Calculations on VTiN₂ [P4/mmm] with r²SCAN yield a thermal expansion coefficient along the a axis at 300 K of 4.1 ×10⁻⁶ K⁻¹, a coefficient of linear thermal expansion (CLTE) parallel to b at 300 K of 4.1 ×10⁻⁶ K⁻¹ and an axial thermal expansivity αc at 300 K of 10.3 ×10⁻⁶ K⁻¹.

Calculations on Zn₂TiO₄ (zinc orthotitanate) [P4₃22] with r²SCAN yield a thermal expansion coefficient along the a axis at 300 K of 8.2 ×10⁻⁶ K⁻¹, a coefficient of linear thermal expansion (CLTE) parallel to b at 300 K of 8.2 ×10⁻⁶ K⁻¹ and an axial thermal expansivity αc at 300 K of 9.4 ×10⁻⁶ K⁻¹. As measured, Zn2TiO4 (alloy, Fd-3m) has a linear thermal expansion coefficient of 11.7 10⁻⁶/K (293 to 1298 K, high-temperature powder XRD).